- Sr$_2$ZnSn$_2$OS$_6$ (P$\bar{4}$2$_1$m), based on the r2SCAN crystal structure: G₀W₀@HSE06 calculated E$_g$ 4.00 eV [experimental value: band gap 3.52 eV]
- PtAg$_3$ (R$\bar{3}$m), (11$\bar{2}$0) face, 4.2 Å thin film: HISS calculated E$_g$ 0.00 eV
- Li3Ho2ErSe6 (C2/m, no. 12): DFT-HSE06 (remark: 4f levels left out) calculated E$_g$ 2.40 eV
- Au2MoO4(CO2) (I4/mcm): r2SCAN+rVV10 calculated E$_g$ 0.00 eV
- Cu3MnSe4 (P-43m): DFT-HSE06 calculated E$_g$ 0.00 eV
- ordered Mg$_{0.5}$Hg$_{0.5}$S$_{0.75}$Se$_{0.25}$ (R3m), -3% equibiaxial strain in (11$\bar{2}$0), other strain components zero: DFT-HSE06 calculated E$_g$ 1.20 eV
- GaSb$_2$Se (R3m): DFT-PBEsol calculated E$_g$ 0.00 eV
- PbGa$_2$O$_4$ (Ama2): DFT-HSE06 calculated E$_g$ 4.78 eV
- SrHgAs (P-6m2), on the lattice of SrAuAs: revTPSS calculated E$_g$ 0.00 eV
- ordered Cs$_{0.5}$K$_{0.5}$YbBi (P4mm): DFT-HSE06 calculated E$_g$ 1.26 eV
- L10 NiPd (P4/mmm): DFT-HSE06 calculated E$_g$ 0.00 eV
- ZrRu$_3$B (Pm$\bar{3}$m), with the lattice vectors of TaRu$_3$B: HSE03+SOC calculated E$_g$ 0.00 eV
- Ce$_2$Fe$_{12}$P$_7$ (P$\bar{6}$): DFT-r2SCAN calculated E$_g$ 0.00 eV
- BaSrGe (F$\bar{4}$3m): DFT-HSE06 calculated E$_g$ 0.57 eV
- Ba$_2$LaVO$_6$ (Fm$\bar{3}$m): DFT-HSE06 calculated E$_g$ 2.92 eV
- W4Ni3 (P6/mmm), on the lattice of Ta4Ni3: DFT-HSE06 calculated E$_g$ 0.00 eV